Calculated properties

At the PET-OMAD-S (machine-learned potential) level, orthorhombic ordered In₀.₂₅Al₀.₂₅Ga₀.₅P (space group #38) (lattice fixed to that of InAlGa₂As₄) shows a lowest optical-branch frequency at the BZ center (negative for an imaginary mode) of 67.58 cm⁻¹.

At the rSCAN level, a neutral At vacancy in AgAt (space group F-43m) (32-atom cell) shows a calculated HOMO-LUMO energy gap ΔEHL of 0.000 eV.

At the LDA level, an isolated sheet of orthorhombic SnTe (space group #62) (thickness of 3 layers) shows a calculated direct gap Eg,dir of 0.580 eV. When SnTe (ferroelectric distorted rock salt, 1 unit cell thick, Fm-3m) is measured, the band gap is 1.5 eV (few layers, film, 0.63 nm, (001) face, 4.7 K, scanning tunneling spectroscopy).

At the HSE06 with spin–orbit coupling level, orthorhombic PbPdO₂ (space group #74) shows an intrinsic carrier density at 600 K of 5.1e+15 cm⁻³ and an intrinsic carrier density at 900 K of 2.1e+17 cm⁻³.

According to r²SCAN, cubic TaFe₄Ru (space group #216) has a g(EF) of 0.77 per eV per atom.

According to r2SCAN+U, tetragonal K₃NiF₆ (space group #87) has an E_hull of 3 meV atom⁻¹ and a mass density of 3.08 g cm⁻³.

At the r²SCAN level, tetragonal Mn₆RhPt (space group #123) shows a net magnetic moment μ of 0.89 μ_B/atom.

According to r2SCAN+rVV10, the monoclinic KPtGa₂(101̄) surface (space group #14) has a work function of 3.12 eV.